Zn3CdO4 in #115, -1% uniaxial strain along [001]; MACE-MPA-0 (machine-learned potential); lowest optical phonon at the zone centre (negative if imaginary) 66.56 cm⁻¹
rhombohedral elemental bismuth, +1.6% biaxial strain in the (11-20) plane, other dimensions held; HSE12; lowest optical phonon at the zone centre (negative if imaginary) 96.82 cm⁻¹
GeSb2STe3 in #160; rVV10; lowest optical phonon at the zone centre (negative if imaginary) 30.84 cm⁻¹
TaSiP in #129; MACE-MPA-0 (machine-learned potential); lowest optical phonon at the zone centre (negative if imaginary) 88.38 cm⁻¹
In3SbAs2 in #119; r²SCAN; lowest optical phonon at the zone centre (negative if imaginary) 43.64 cm⁻¹; mean lattice thermal conductivity at 300 K 12.96 W/(m K); lattice thermal conductivity across the c axis at 300 K 14.05 W/(m K); lattice thermal conductivity along the c axis at 300 K 10.79 W/(m K); mean lattice thermal conductivity at 300 K with a single isotope of each element 13.00 W/(m K)
Cs4TlI4Cl in I4, +1.6% uniaxial strain along [100]; GGA-PBEsol; lowest optical phonon at the zone centre (negative if imaginary) 23.32 cm⁻¹
CaBa3Se4 in #123, -4.5% uniaxial strain along [110], other dimensions held; GGA-PBEsol; lowest optical phonon at the zone centre (negative if imaginary) 35.84 cm⁻¹; mean electronic relative permittivity 5.770; long-wavelength refractive index (mean over directions) 2.402
Ca2CuO3 in Immm, -1% uniaxial strain along [100]; GGA-PBEsol; lowest optical phonon at the zone centre (negative if imaginary) 162.3 cm⁻¹
AlGaBa2 in #160, +4.5% biaxial strain in the (0001) plane; GGA-PBEsol; lowest optical phonon at the zone centre (negative if imaginary) 41.04 cm⁻¹
PdPtTi4 in #123; GGA-PBEsol; lowest optical phonon at the zone centre (negative if imaginary) 92.99 cm⁻¹
InYSe3 in #62; MACE-MPA-0 (machine-learned potential); lowest optical phonon at the zone centre (negative if imaginary) -36.22 cm⁻¹
Ni3La2Ge in #187, -0.5% biaxial strain in the (0001) plane; MACE-MPA-0 (machine-learned potential); lowest optical phonon at the zone centre (negative if imaginary) 70.83 cm⁻¹
bixbyite aluminum(III) oxide; GGA-PBEsol; lowest optical phonon at the zone centre (negative if imaginary) 241.9 cm⁻¹; mean electronic relative permittivity 3.262; long-wavelength refractive index (mean over directions) 1.806; birefringence (extraordinary less ordinary index) 0.000; vs measured: Al2O3 (corundum, R-3c): size of the birefringence 0.008 (ruby and sapphire varieties); Al2O3 (phase not stated): electronic permittivity 3.05, refractive index 1.76 (at 760 nm)
Pb4SSe2Te in #123, -0.5% biaxial strain in the (001) plane; PET-MAD-S 1.6 (machine-learned potential); lowest optical phonon at the zone centre (negative if imaginary) -62.64 cm⁻¹
MgCd2ZnSe4 in P-42m; GAM; lowest optical phonon at the zone centre (negative if imaginary) 48.61 cm⁻¹
Ga2GeSe in #122, at 4 GPa; r²SCAN; lowest optical phonon at the zone centre (negative if imaginary) 64.20 cm⁻¹
4H-germanium in #194, -0.8% uniaxial strain along [11-20]; GGA-PBEsol; lowest optical phonon at the zone centre (negative if imaginary) 46.48 cm⁻¹
Ga2GeS in #122; r²SCAN; lowest optical phonon at the zone centre (negative if imaginary) 78.77 cm⁻¹
HfPt2O6 in P-31m; r²SCAN; lowest optical phonon at the zone centre (negative if imaginary) 156.9 cm⁻¹; mean electronic relative permittivity 6.997; long-wavelength refractive index (mean over directions) 2.645; birefringence (extraordinary less ordinary index) -0.308
zinc-blende indium mononitride, +2.4% biaxial strain in the (001) plane; GGA-PBEsol; lowest optical phonon at the zone centre (negative if imaginary) 423.5 cm⁻¹; mean lattice thermal conductivity at 300 K 108.6 W/(m K); lattice thermal conductivity across the c axis at 300 K 110.7 W/(m K); lattice thermal conductivity along the c axis at 300 K 104.5 W/(m K); mean lattice thermal conductivity at 300 K with a single isotope of each element 110.0 W/(m K); vs measured: unstrained InN (P63mc): thermal conductivity 1.2 W/(cm K); unstrained InN (wurtzite, P63mc): thermal conductivity 1 W/(cm K) (300 K)
fluorite-type platinum dialuminide in #225, -1.2% uniaxial strain along [001]; HSE; lowest optical phonon at the zone centre (negative if imaginary) 237.2 cm⁻¹
monoclinic hafnium(IV) oxide; r²SCAN; lowest optical phonon at the zone centre (negative if imaginary) 112.8 cm⁻¹; mean lattice thermal conductivity at 300 K 12.44 W/(m K); mean lattice thermal conductivity at 300 K with a single isotope of each element 12.48 W/(m K); vs measured: thermal conductivity 1.67 W/(m K) (monoclinic, 311 K)
In2CuAgAu2 in #5; MACE-MPA-0 (machine-learned potential); lowest optical phonon at the zone centre (negative if imaginary) 23.23 cm⁻¹
Rh2BaGeAs in #107; r²SCAN; lowest optical phonon at the zone centre (negative if imaginary) 79.03 cm⁻¹
Sc2TeS in R3m, -2% biaxial strain in the (11-20) plane; PET-OMat-S (machine-learned potential); lowest optical phonon at the zone centre (negative if imaginary) 145.8 cm⁻¹
Cu2Pt in #12; GGA-PBEsol; lowest optical phonon at the zone centre (negative if imaginary) 90.29 cm⁻¹
Co2NbTaSi2 in #115, -0.75% biaxial strain in the (001) plane; GGA-PBEsol; lowest optical phonon at the zone centre (negative if imaginary) 150.5 cm⁻¹
CdCa4Ba in #123, +3% biaxial strain in the (001) plane, other dimensions held; AM05; lowest optical phonon at the zone centre (negative if imaginary) 43.03 cm⁻¹
zinc monosulfide (ZnS) in #156; GGA-PBEsol; lowest optical phonon at the zone centre (negative if imaginary) 33.10 cm⁻¹; mean electronic relative permittivity 6.060; long-wavelength refractive index (mean over directions) 2.462; birefringence (extraordinary less ordinary index) 0.013; vs measured: ZnS (F-43m): electronic permittivity 5.13; ZnS (phase not stated): refractive index 2.37 (single value); ZnS (wurtzite, P63mc): size of the birefringence 0.02
NaAsS2 in #166; GGA-PBEsol; lowest optical phonon at the zone centre (negative if imaginary) 71.80 cm⁻¹; mean electronic relative permittivity 11.12; long-wavelength refractive index (mean over directions) 3.335
strontium dioxide (SrO2) in #205; r²SCAN; lowest optical phonon at the zone centre (negative if imaginary) 76.21 cm⁻¹; mean electronic relative permittivity 2.963; long-wavelength refractive index (mean over directions) 1.722; birefringence (extraordinary less ordinary index) 0.000
BeMgGe2As4 in #82, on the lattice of MgBeSi2As4; SevenNet-l3i5 (machine-learned potential); lowest optical phonon at the zone centre (negative if imaginary) 41.28 cm⁻¹